| Crystal | Symmetry | System | Method | Result | experiment |
|---|---|---|---|---|---|
| CrTcCl<sub>6</sub> | R3 | - | r2SCAN+U | formation energy per atom -1.2 eV atom⁻¹ | - |
| Al | Fm-3m | at 3 GPa | rSCAN | density of electronic states g(E) within roughly 0.2 eV on either side of the Fermi level 0.347 states/eV per atom; mean Fermi speed 15.31 10⁵ m/s | - |
| HgTi<sub>2</sub>N<sub>2</sub>Cl<sub>4</sub> | P2<sub>1</sub>/c | - | r2SCAN+rVV10 | formation energy per atom -1.5 eV atom⁻¹ | - |
| Re<sub>3</sub>Se<sub>4</sub>Br | P-1 | - | r2SCAN+rVV10 | formation energy per atom -0.5 eV atom⁻¹ | - |
| Sc<sub>2</sub>CO | R-3m | - | TPSS | calculated energy band gap 0.0 eV | - |
| Y<sub>3</sub>O<sub>3</sub>(BO<sub>3</sub>) | R3c | - | HSE06 hybrid DFT | net magnetic moment μ 0.0 μB/atom | - |
| 2H-tin disulfide | - | two-dimensional (2D) nanosheet, 3 layers thick | PBE+D3(BJ) | cleaving energy 0.3 J m⁻² | - |
| ScSbSe2Te | R3m | sheet, 1 layer | optB88-vdW | cleaving energy 0.4 J m⁻² | - |
| CuHgGaSe<sub>3</sub> | C222<sub>1</sub> | - | HSE06 hybrid DFT | calculated smallest direct band-gap energy E<sub>g</sub>,dir 0.67 eV | - |
| GdAlO3 | Pm-3m | - | r2SCAN meta-GGA | maximum on-site magnetic moment 6.94 μB; spontaneous magnetization 0.00 T; magnetic energy difference ΔE = E<sub>other</sub> − E<sub>FM</sub> (lowest-energy other order) -1 meV per magnetic atom | GdAlO3 (Pnma): ordered moment = 6.1 μB (for Gd, below 0.83 of the Néel temperature, neutron diffraction) |
| FeOCl | P42/m | - | r2SCAN+rVV10 | energy relative to competing phases 32 meV per atom | - |
| Ca<sub>7</sub>NbSi<sub>2</sub>N<sub>9</sub> | P2<sub>1</sub>/m | - | r2SCAN meta-GGA | net magnetic moment μ 0.0 μB/atom | - |
| Ba<sub>4</sub>SrCdBi<sub>4</sub> | I222 | - | DFT (PBEsol) | ρ 6.40 g cm⁻³ | - |
| cubic zinc telluride | - | uniaxial [111] strain of +2% | bond-order (force field) | mean atomic volume 28 Å3/atom | unstrained ZnTe (F-43m): volume = 28.22 Å³/atom (diffraction) |
| B1 strontium oxide | - | +2.25% (001) biaxial strain, out-of-plane dimension fixed | DFT-LDA | calculated energy band gap 3.0 eV | unstrained SrO (rock-salt, Fm-3m): band gap = 5.9 eV |
| CrRhTeO<sub>6</sub> | P4<sub>2</sub>nm | - | r2SCAN+U | mean atomic volume 11 Å3/atom | - |
| strontium carbonate | R3m | - | HSE06 hybrid DFT | calculated energy band gap 6.3 eV | - |
| HfBeB | Pmmm | - | PET-MAD, harmonic (on a structure that the potential relaxed and DFT didn't) | lowest Γ-point optical phonon frequency from a machine-learned potential (negative if imaginary) 133 cm⁻¹; ω<sub>max</sub>(Γ) (MLIP, no LO-TO splitting) 705 cm⁻¹; minimum phonon frequency over cell-doubling q-points with a machine-learned interatomic potential (negative values denote imaginary frequencies) 90 cm⁻¹; most negative phonon frequency (MLIP, 0 if no imaginary modes) 0 cm⁻¹; highest phonon wavenumber calculated with a machine-learning force field 713 cm⁻¹; MLIP-predicted mean phonon wavenumber 387 cm⁻¹ | - |
| MgRh<sub>2</sub>As | Fm-3m | - | r2SCAN meta-GGA | maximum on-site magnetic moment 0.48 μB; spontaneous magnetization 0.20 T; Fermi-level spin polarization magnitude 61 %; magnetic energy difference ΔE = E<sub>other</sub> − E<sub>FM</sub> (lowest-energy other order) 29 meV per magnetic atom | - |
| ScNi2Ga | Fm-3m | - | DFT (PBEsol) | C<sub>44</sub> 74.60 GPa; Poisson's ratio (Voigt–Reuss–Hill average) 0.336; polycrystalline longitudinal elastic wave velocity v<sub>l</sub> 5.505 km/s; speed of sound (shear waves, polycrystal) 2.734 km/s; θ<sub>D</sub> from elastic constants 386.1 K | - |
| Mn<sub>3</sub>FeN | Pm-3m | - | r2SCAN meta-GGA | ρ 6.50 g cm⁻³; cohesive energy 4.08 eV atom⁻¹; electronic density of states at the Fermi level N(E<sub>F</sub>) 0.339 per eV per atom | - |
| Cs<sub>2</sub>FeSbSe<sub>4</sub> | P-1 | - | r2SCAN+rVV10 | maximum on-site magnetic moment 3.46 μB; spontaneous magnetization 0.00 T; magnetic energy difference ΔE = E<sub>other</sub> − E<sub>FM</sub> (lowest-energy other order) -304 meV per magnetic atom | - |
| CsIF | I4/mmm | - | r2SCAN meta-GGA | formation energy per atom -1.9 eV atom⁻¹ | - |
| TiGa2 | I41/amd | - | r2SCAN+rVV10 | mean atomic volume 15 Å3/atom | - |
| boron oxide | C2 | - | HSE06 hybrid DFT | calculated energy band gap 8.2 eV | B2O3 (α, hexagonal, P3121): band gap = 9.0 eV |
| HfPtS<sub>4</sub> | P2/m | uniaxial [001] strain of +1.6% | PBE+D3(BJ) | harmonic mean of the directional hole effective masses 0.638 mₑ; strain energy 1.270 meV per atom; tension-positive uniaxial stress 1.392 GPa | - |
| CaMg<sub>2</sub>Sb<sub>2</sub> | P-3m1 | at 3 gigapascals | GLLB-SC | average electron effective mass 0.33 mₑ | - |
| Th<sub>2</sub>CO | R-3m | - | r2SCAN meta-GGA | formation energy per atom -1.8 eV atom⁻¹ | - |
| BeFeF<sub>4</sub> | I4<sub>1</sub>/amd | - | r2SCAN+U | formation energy per atom -3.0 eV atom⁻¹ | - |
| Li<sub>3</sub>AgS<sub>2</sub> | Ibam | - | r2SCAN+rVV10, averaged at 300 K | average effective mass of holes 0.60 mₑ | - |
| matlockite-type barium hydride chloride | - | - | the Bethe-Salpeter equation (on r2SCAN's bands) | Bethe-Salpeter binding energy E<sub>b</sub> of the first singlet exciton 0.510 eV; energy separation from S<sub>1</sub> to the first bright excitonic state 444 meV; singlet–triplet exchange splitting of the lowest exciton 121.0 meV | - |
| delafossite silver chromite | R-3m | - | r2SCAN+U+rVV10 | net magnetic moment μ 0.0 μB/atom | - |